formula	space group	case	functional	remark	highest phonon wavenumber at q = 0 (without LO–TO splitting) [1/cm]	experimental value
zinc-blende InSb	F-43m	-	PET-OMAD-S (machine-learned potential)	without LO-TO splitting	175	highest zone-centre phonon 184.8 cm⁻¹
AgRu	R-3m, #166	-	MACE-MPA-0 (machine-learned potential)	without LO-TO splitting	161	-
CaMg2N2	P-3m1	-	DFT-r2SCAN	without LO-TO splitting	522	-
Li2BeC2N4	Ccce, #68	-	DFT-HSE06	without LO-TO splitting	2132	-
ordered Mg0.5Zn0.5O	R-3m, #166	-	DFT-PBEsol	without LO-TO splitting	535	-
cubic K2SiF6	-	-	r²SCAN+rVV10	without LO-TO splitting	735	highest zone-centre phonon 722 cm⁻¹ (cubic, powder, infrared and INS)
ZrNi2Sn	Fm-3m	-	DFT-PBEsol	without LO-TO splitting	194	-
CdCl2-type CdBr2	R-3m, #166	(0001) plane strained biaxially by +2.4%	rev-vdW-DF2	without LO-TO splitting	148	-